1. TiNi3 (Pmmn): HSE06 (remark: without LO-TO splitting) maximum zone-center phonon frequency (no LO-TO splitting) 282 cm^-1
2. tetragonal Al<sub>7</sub>Ca<sub>2</sub>Cu (P-4m2): r2SCAN real permittivity ε′ at 633 nm 5.7, Im(ε) at 633 nm 32
3. hexagonal B<sub>6</sub>HfSc<sub>2</sub> (P6/mmm): WC N(E) within ~0.2 eV of E<sub>F</sub> 0.251 states/eV per atom
4. I-42d MgGeAs2(001) on R3m CsGeI3(11-20): r2SCAN+rVV10 ideal work of separation (W<sub>sep</sub>) 0.670 J m-2, shortest nearest-neighbour distance across the interface 2.54 Å, interface dipole potential -0.664 eV
5. tetragonal Ga<sub>2</sub>Se<sub>2</sub>Te (I4<sub>1</sub>md), antisite tellurium on the selenium sublattice: r2SCAN+rVV10 with HSE06 band edges ZPL for capture of a valence-band hole (initial charge state -2) 1.99 eV, Franck-Condon shift d<sub>FC</sub> for capture of a hole by a center of charge -2 0.44 eV, average vibrational quantum for hole capture by a center of charge -2 16 meV, lower bound to the Huang-Rhys S factor for hole capture at a centre in charge state -2 27.5, classical barrier height E<sub>b</sub> for nonradiative h⁺ capture at q = -2 1.34 eV, PL band maximum ħω_max for radiative capture of a VBM hole in charge state -2 1.54 eV
6. rhombohedral F<sub>2</sub>HK (R-3m): r2SCAN (remark: doubtful: two programs disagree under PBEsol; without LO-TO splitting) maximum zone-center phonon frequency (no LO-TO splitting) 1353 cm^-1; vs observed: F2HK (I4/mcm): highest zone-centre phonon 1450 cm⁻¹ (infrared absorption between 90 and 293 K)
7. Tl3Y2PuSe6 (C2/m): r2SCAN+rVV10 valence-band effective DOS at 300 K 4.2e+20 per cm³, energy separation to the next valence band of the same spin 0.05 eV, energy separation between the spin-up and spin-down valence-band maxima 0.02 eV
8. orthorhombic CoIrSc (Imma): r2SCAN + SOC magnetization due to electron spin 0.45 T
9. azurite Cu<sub>3</sub>(CO<sub>3</sub>)<sub>2</sub>(OH)<sub>2</sub>, at 300 K: r2SCAN third-order anharmonic force in classically sampled thermal configurations as a percent of the harmonic force 14
10. monoclinic Ag<sub>2</sub>MgO<sub>6</sub>Se<sub>2</sub> (C2/m): r2SCAN electric field gradient V<sub>zz</sub> at Ag -5.80 ×10²¹ V/m², η of the EFG at Ag 0.19, electric field gradient V<sub>zz</sub> at Mg -0.83 ×10²¹ V/m², η of the EFG at Mg 0.86, magnitude of C<sub>Q</sub>(Mg) 4.00 MHz, maximum magnesium nuclear quadrupole resonance (NQR) frequency 1.08 MHz
11. monoclinic Ba<sub>2</sub>O<sub>11</sub>P<sub>2</sub>TeZn<sub>2</sub> (P2<sub>1</sub>/c): r2SCAN ν of the strongest IR band 1060 cm^-1, integrated molar absorption coefficient of the strongest IR band 1098 km/mol, IR intensity summed over all modes 10316 km/mol, wavenumber of the highest-lying longitudinal polar phonon 1115 cm^-1
12. trigonal MnO<sub>7</sub>ReSc (P-3): r2SCAN+U+rVV10 formation energy from the elements -2.35 eV atom⁻¹
13. rhombohedral Bi<sub>6</sub>O<sub>12</sub>W (R-3), native bismuth interstitial, in the growth that favours it most: r2SCAN+rVV10 with HSE06 band edges defect formation energy at the valence band maximum (q = +3) -2.11 eV, defect formation energy at the valence band maximum (q = +1) 1.78 eV, defect formation energy at the valence band maximum (q = 0) 4.82 eV, defect formation energy at the valence band maximum (q = -1) 6.37 eV
14. monoclinic HgHo<sub>2</sub>O<sub>4</sub> (C2/m): HSE06 optical dielectric constant 4.16, index of refraction 2.04, linear birefringence 0.140, R (below E<sub>g</sub>) 0.117, electronic dipole polarizability 12.5 Å³ per formula unit
15. ZrTi2Ni2Pd2As4 (Pm): r2SCAN + SOC (remark: The undoped crystal's own electrons and holes change the coefficient by 10 μV/K or more up to 10²⁰ per cm³ at 300 K, up to 10²¹ at 600 K and up to 10²¹ at 900 K, and the second set's often at heavier doping and lower temperature too. Those values, of which some even have their sign reversed, hang on the overlap, and on giving electrons and holes the same relaxation time. r2SCAN can close a real gap) Seebeck coefficient α without doping (third most conductive axis, T = 300 K) -46 μV K⁻¹, Seebeck coefficient α without doping (third most conductive axis, T = 600 K) -75 μV K⁻¹, Seebeck coefficient α without doping (third most conductive axis, T = 900 K) -80 μV K⁻¹
16. K2NaAl3Sn15 (P1): r2SCAN+rVV10 calculated band gap 0.61 eV